According to DD-r2SCANH, NaLi₃(SO₄)₂ (P2) has a computed bandgap of 10.78 eV.

At the r2SCAN level, Sc2Ni (I4/mcm) shows a heat of formation of -0.28 eV per atom.

According to GFN1-xTB (tight binding), ω-Ti (under uniaxial strain of +1% in the [11̄00] direction, other dimensions fixed) has a strain energy of 2.051 meV/atom and a tension-positive uniaxial stress of 2.224 GPa.

At the PBE level, Sc5Rh (Cmcm) shows a heat of formation of -0.31 eV per atom.

According to r2SCAN, ordered AgBr₀.₅Cl₀.₅ (P4mm) has a largest principal effective mass of holes of 2.66 m_e, a separation ΔE between the top valence band and the next lower band at the hole band edge of 0.34 eV, a minimum CB to CB+1 separation ΔE_min around the CBM of 1.75 eV, a minimum splitting between the top two valence bands near the VBM of 0.07 eV and an average in-plane electron effective mass (r2SCAN) of 0.25 m_e.

At the r2SCAN level, MnHg₄ (C2/m) shows a heat of formation of 0.08 eV per atom.

According to r2SCAN+rVV10, PNS2 (P1) has an average volume per atom of 19.3 Å³ per atom.

According to r2SCAN+rVV10, CsCaBi (P4/nmm) has an average volume per atom of 44.4 Å³ per atom.

At the the RPA on the volume (on PBEsol's orbitals) level, Li₂BeGeO₄ (C222₁) shows a V_RPA of 9.66 Å³ per atom.

At the PBEsol level, a two-dimensional (2D) nanosheet of ScSbTe₃ shows a harmonic mean of the directional hole effective masses of 0.310 m_e.

According to r2SCAN+rVV10, a two-dimensional (2D) nanosheet of SnPb₃O₄ (I4mm) (1 monolayer) has a cleavage energy of 0.43 J/m^2.

According to PET-OMat-S+D3(BJ) (machine-learned potential), a two-dimensional (2D) nanosheet of ScSbSe₂Te (R3m) (3-layer) has a cleavage energy of 0.54 J/m^2.

According to PBE, KI (I4₁/amd) has a net magnetic moment μ of 0.00 μ_B/atom.

At the r2SCAN level, MgZrSi (P4/nmm) shows a bulk modulus B of 101 GPa.

At the r2SCAN level, double half-Heusler Ti₂FeNiSb₂ shows a mass density of 7.42 g/cm3, a signed distance to the hull of all other phases (positive above) of -71 meV/atom and an E_coh of 4.54 eV per atom.

At the PBEsol level, Na₂TiNiH₆ (P4/mmm) (wavelength: 1064, thickness: 10) shows a chroma √(a*² + b*²) of 23, a solar absorptance of a flat surface of 48 %, a luminous transmittance in daylight (10 nm film) of 63 %, an energy width of the hyperbolic regime of 0.00 eV and a polarised reflectance contrast ΔR at 1064 nm of 27 points.

According to r2SCAN+rVV10, K₂AuAs (Cmcm) has a net magnetic moment μ of 0.00 μ_B/atom.

At the r2SCAN level, LaCl₂F (C2/c) (spin-restricted) shows an average volume per atom of 24.1 Å³ per atom.

At the vdW-DF-cx level, NbSe₂Cl₂ (P1̄) shows a heat of formation of -1.04 eV per atom.

At the HSE06 level, cubic perovskite BaRuO3 (Pm-3m) (remark: doubtful) shows a maximum atom-resolved spin moment of 1.107 μ_B.

At the r2SCAN+rVV10 level, Li₃VS₄ (I4̄2m) shows an average volume per atom of 20.2 Å³ per atom.

According to r2SCAN, Sc2TaWC4 (R-3m) has a heat of formation of -0.65 eV per atom.

Measurements on Co2GeO4 (Fd-3m) find a band gap of 3.16 eV (diffuse reflectance). At the PBEsol+DMFT at 600 K, paramagnetic level, spinel Co₂GeO₄ (double counting: following, kelvin: 600) shows a DMFT band gap in the paramagnetic phase of 3.0 eV, a maximum persistent local moment μ_loc (one Cartesian component, paramagnetic DMFT) of 2.9 μ_B and a maximum instantaneous local moment along a single axis (DMFT) of 2.89 μ_B.

Experimentally, Zn2SiO4 (willemite, R-3) has a density of 4 g/cm³. At the r2SCAN level, Zn2SiO4 (I-42d) shows a mass density of 4.67 g/cm3, a signed distance to the hull of all other phases (positive above) of 15 meV/atom and an E_coh of 4.96 eV per atom.